Computed values

oxovanadium(V) phosphate [Ama2] by r²SCAN -> formation energy -2.39 eV/atom [measured: VO(PO4) (phase not stated): formation enthalpy = -1658.5 kJ/mol (298 K)]
PbSiO4 [I-4] by rSCAN -> formation energy -1.81 eV/atom
Ba3(VO)2(PO4)4 [P-1], point defect K_Ba, 2i site at (0.42, 0.79, 0.41), in equilibrium with the host's decomposition products by r2SCAN with HSE06 band edges (remark: further charges may be stable) -> formation energy with Fermi level at valence band top (charge 0) 1.43 eV, formation energy with Fermi level at valence band top (charge -1) 2.61 eV
intermetallic NiAu [Pm-3m], constrained to the PdAu lattice by WC (remark: doubtful) -> magnetic moment 0.18 μB/atom
Sr9Cu2Zn4O14 (strontium copper zinc oxide) [C2/m], point defect N_O, 4i site at (0.08, 0, 0.59), under the growth conditions most favorable for the defect by r2SCAN with HSE06 band edges -> formation energy with Fermi level at valence band top (charge +2) 2.83 eV, formation energy with Fermi level at valence band top (charge 0) 3.56 eV, formation energy with Fermi level at valence band top (charge -1) 5.62 eV
intermetallic HfZrFeCo [F-43m] by r2SCAN + spin-orbit coupling -> orbital moments (spins along a, Hf) -0.017 μB, orbital moments (spins along a, Zr) -0.021 μB, orbital moments (spins along a, Fe) 0.019 μB, orbital moments (spins along a, Co) 0.057 μB
Ti2Ag [I4/mmm], -2% uniaxial strain along [100] by PBEsol -> density of states within about 0.2 eV of the Fermi level 0.805 states/eV per atom, mean Fermi velocity 3.095 10⁵ m/s, energy relative to the unstrained cell 2.275 meV/atom, uniaxial stress, positive in tension -2.169 GPa
NaPuMoO4(SO4) [I-4] by r²SCAN -> hole mass (in the ab plane) 26 m_e
Ti3NbC4 (titanium niobium carbide) [Cmmm] by r²SCAN -> London penetration depth without defects 45 nm, coherence length without defects in r2SCAN, with any correction for spin-orbit coupling 750 nm, product of λ and the phonons' mean square energy in r2SCAN, with any correction for spin-orbit coupling 1157 meV², logarithmic mean energy of the phonons that couple in r2SCAN, with any correction for spin-orbit coupling 42.6 meV
AlBAs2 [P-4m2], (100) surface, 12.8 Å film by PBEsol -> surface energy 0.84 J/m2
MnTe2S6(20-1) surface [C2/m], terminated by 2 S, with S beneath, from the bulk band edges by r2SCAN+rVV10 -> surface ionization energy 5.64 eV
Na4PmTb3S8 (sodium promethium terbium sulfide) [R-3m] by r²SCAN -> energy above hull 2 meV/atom, density 4.35 g/cm³
intermetallic Mg4ZrAu5 [P4/mmm] by r²SCAN -> reflectance (450 nm) 69 %, reflectance (550 nm) 77 %, reflectance (633 nm) 78 %, reflectance (650 nm) 78 %
BaPtBr4 (barium platinum bromide) [I-4m2] by r2SCAN+rVV10 -> volume 35.9 Å³/atom
ordered K0.5Li0.5O [P4/nmm] by r²SCAN -> magnetic moment 0.00 μB/atom
CaSn2O5 (calcium tin oxide) [Cmcm] by r²SCAN -> distance to the next valence band 0.11 eV
Sc2Se2S [C2/m] by r²SCAN -> mean Bader charge (Sc) 1.83 e, mean Bader charge (Se) -1.23 e, mean Bader charge (S) -1.18 e
InPS3 [Immm] by r²SCAN (remark: without LO-TO splitting) -> highest zone-center phonon 640 cm-1
D024 ZrPd3 by vdW-DF-cx -> formation energy -0.87 eV/atom [measured: formation enthalpy = -337.6 kJ/mol, or -0.8747 eV/atom (powder, direct synthesis calorimetry)]
Ba2LaAg5S6 (barium lanthanum silver sulfide) [C2/m], point defect Ba_Ag, 4i site at (0.36, 0, 0.04), under the growth conditions most favorable for the defect by r2SCAN with HSE06 band edges -> formation energy with Fermi level in mid gap 1.04 eV
CsRbSiTeSe2 [C2/m] by r2SCAN+rVV10 -> formation energy -1.05 eV/atom
TbCuS2 (terbium copper sulfide) [P2_1/c], (010) face, Tb-terminated, with S beneath, from the bulk band edges by r²SCAN (remark: 4f levels left out) -> surface ionization energy 3.63 eV
ZnAuF5 (zinc gold fluoride) [P-1], electron transport by r2SCAN + spin-orbit coupling -> Seebeck coefficient at 900 K (doping 1e+18 per cm³) -814 μV/K, Seebeck coefficient at 900 K (doping 1e+19 per cm³) -615 μV/K, Seebeck coefficient at 900 K (doping 1e+20 per cm³) -417 μV/K, Seebeck coefficient at 900 K (doping 1e+21 per cm³) -220 μV/K
hcp elemental rhodium, pressurized to 4 GPa by r²SCAN -> resistivity from phonons at 300 K (in the basal plane) 10.09 μΩ cm, resistivity from phonons at 300 K (along c) 6.688 μΩ cm, electron-phonon coupling constant λ 0.523, electrons' mean free path at 300 K 5.051 nm [measured: Rh (Fm-3m) at ambient pressure: resistivity = 4.51 μΩ cm (293 K, cold worked), electron–phonon coupling constant = 0.27 (empirical, from tunnelling, Tc and specific heat)]
PdPt3Se8 [R-3m], electrons by r2SCAN + spin-orbit coupling (remark: The undoped crystal's own electrons and holes change the coefficient by 10 μV/K or more up to 10²⁰ per cm³ at 300 K, up to 10²⁰ at 600 K and up to 10²⁰ at 900 K, and the second set's often at heavier doping and lower temperature too. Those values hang on the overlap, and on giving electrons and holes the same relaxation time. r2SCAN can close a real gap. HSE06 gives these bands a gap of 0.06 eV) -> Seebeck coefficient at 300 K (doping 1e+18 per cm³) -23 μV/K, Seebeck coefficient at 300 K (doping 1e+19 per cm³) -27 μV/K, Seebeck coefficient at 300 K (doping 1e+20 per cm³) -55 μV/K, Seebeck coefficient at 300 K (doping 1e+21 per cm³) -26 μV/K
PrSbTe [P4/nmm] by r2SCAN+rVV10 -> field gradient Vzz (Sb) -45.1 ×10²¹ V/m², field gradient's asymmetry (Sb) 0.00, quadrupole coupling size (Sb) 593 MHz, highest NQR line (Sb) 178 MHz
intermetallic Cu2Al3(0001) surface [P-3m1], Al-terminated, with Cu beneath by r²SCAN -> outer atoms move out from slab middle (Al) 0.00 Å
CdSn2O2I2 [C2/m] by r2SCAN+rVV10 -> volume 25.0 Å³/atom
intermetallic ZrMn2 [P6_3/mmc] by r²SCAN -> resistivity times mean free path along worst axis 39.3 ×10⁻¹⁶ Ω m²
α-quartz silicon(IV) oxide [P3_221], point defect Mg_Si by r²SCAN (remark: the host may rearrange around Mg_Si(+1); a lower state of Mg_Si(+1) may be missing; the host may rearrange around Mg_Si(0)) -> transition level above valence band (+1/0) 0.16 eV
Janus SnSeS [P3m1], electrons by HSE06 + spin-orbit coupling -> Seebeck coefficient at 600 K (doping 1e+18 per cm³) -633 μV/K, Seebeck coefficient at 600 K (doping 1e+19 per cm³) -435 μV/K, Seebeck coefficient at 600 K (doping 1e+20 per cm³) -242 μV/K, Seebeck coefficient at 600 K (doping 1e+21 per cm³) -79 μV/K
NaZr2AsTe2 [R-3m] by r2SCAN+rVV10 -> states at Fermi level with spin-orbit coupling 0.31 per eV per atom